Calculated properties

Q: What does GGA-PBE give for B1 KH?
A: The mean atomic volume is 23 Å3/atom.
As measured, it has a volume of 23.15 Å³/atom (diffraction).

Q: What does r²SCAN give for Zr₃AsSe₃ in P3m1?
A: The mean atomic volume is 23 Å3/atom.